Calculated properties

TaZn5Zr4 (space group P4/mmm, tetragonal) was studied in r2SCAN, where its E above hull equals 89 meV/atom, its cohesion energy equals 4.03 eV per atom, its density of states at the Fermi level equals 0.26 per eV per atom, its unrenormalised electronic heat capacity coefficient equals 6.1 mJ/(mol K²), its ρ equals 8.14 g/cm^3 and its formation energy E_f calculated with spin–orbit coupling (SOC) equals -0.218 eV per atom.

Cl3N3Ti (space group P-1, triclinic) was studied in r2SCAN+rVV10, where its Cv (T = 50 K) equals 39.9 J/(mol K), its Cv (T = 100 K) equals 79.1 J/(mol K), its Cv (T = 200 K) equals 118.3 J/(mol K), its Cv (T = 298 K) equals 136.5 J/(mol K), its Cv (T = 600 K) equals 156.1 J/(mol K) and its Cv (T = 1000 K) equals 165.2 J/(mol K).

Within r2SCAN, Al2CoRh (space group Fm-3m, cubic) is found to have an E above hull of 18 meV/atom, a cohesion energy of 5.17 eV per atom, a density of states at the Fermi level of 0.24 per eV per atom, an unrenormalised electronic heat capacity coefficient of 2.32 mJ/(mol K²) and a ρ of 7.19 g/cm^3.

Within PBEsol+DMFT, TaNi5 (space group Cmmm) is found to have a coefficient of the T-linear term in the electronic heat capacity of 13.416 mJ/(mol K²).

Within PBEsol+DMFT, NiSi (space group Pmmn, orthorhombic) (+3.38% shear deformation between [001] and [010]) is found to have a coefficient of the T-linear term in the electronic heat capacity of 1.378 mJ/(mol K²). In experiments on unstrained NiSi (Pnma), the Sommerfeld coefficient is 1.73 mJ/(mol K²).

Ag2PdSc (space group I4/mmm, tetragonal) was studied in r2SCAN, harmonic, where its band-edge frequency ratio f_upper/f_lower of the first phononic bandgap calculated with r2SCAN (1 if no gap exists) equals 1, its phonon zero-point energy computed with the r2SCAN functional equals 25.4 meV/atom and its DFT (r2SCAN) vibrational entropy at T = 298 K equals 150.4 J/(mol K).

CrFeV4 (space group P4/mmm, tetragonal) was studied in r2SCAN, where its E above hull equals 8 meV/atom, its cohesion energy equals 4.52 eV per atom, its density of states at the Fermi level equals 0.68 per eV per atom, its unrenormalised electronic heat capacity coefficient equals 9.60 mJ/(mol K²) and its ρ equals 6.84 g/cm^3.

V3WCN2 (space group Imm2) (-2.4% biaxial strain in the (010) plane) was studied in PBEsol+DMFT, where its coefficient of the T-linear term in the electronic heat capacity equals 12.215 mJ/(mol K²).

RhCo6Ni (space group P4/mmm) was studied in PBEsol+DMFT, where its coefficient of the T-linear term in the electronic heat capacity equals 90.80 mJ/(mol K²).

Ge2O8SiSn (space group C2/m, monoclinic) was studied in PET-OMAD-S (machine-learned potential), where its min. optical phonon freq. at Γ (imag. as negative) equals 153.2 cm^-1, its average linear thermal expansion coefficient at 300 K equals 5.480 ×10⁻⁶ K⁻¹, its average Grüneisen parameter at 300 K equals 1.207, its molar heat capacity at constant pressure and 300 K equals 206.6 J/(mol K) and its S at 298.15 K equals 167.2 J/(mol K).

Within PBEsol+DMFT, NiPt7 (space group Fm-3m, cubic) (-3% uniaxial deformation along [111]) is found to have a coefficient of the T-linear term in the electronic heat capacity of 35.672 mJ/(mol K²).

HfO4Sn (space group Cmmm, orthorhombic) was studied in r2SCAN, quasi-harmonic to first order, at constant pressure, with the electrons' part, if any, where its r2SCAN isobaric heat capacity at 300 K equals 114.0 J/(mol K).